DFT results

When AlB2-type zirconium boride is calculated with r²SCAN, the unit-cell edge length a is 3.168 Å, the cell parameter along the c axis is 3.551 Å, the volumetric mass density is 6.073 g cm⁻³ and the mean NN distance is 2.069 Å. In experiments on it, a = 3.169, c = 3.53 Å and the density is 6.17 g/cm³ (AlB2 type). We ran GGA-PBEsol on KNa3Br4 [Pm-3m] and found that its volumetric mass density is 3.092 g cm⁻³, its mean NN distance is 3.062 Å, its unit-cell edge length a is 6.124 Å, its average distance d_avg from Na to the 6 nearest atoms is 3.062 Å and its average distance d_avg from K to the 6 nearest atoms is 3.062 Å. We ran a learned potential, Reuss's bound at 300 K, on a structure that the potential relaxed and DFT didn't on Al4P8YZn4 [P-3m1, #164] and found that its Reuss-averaged bulk modulus B_R at 300 K (ML potential) is 82.7 GPa. We ran PET-OMAD-S (machine-learned potential) on Cl3FK4 [Pm-3m, #221] and found that its V/N is 28.2 Å3/atom.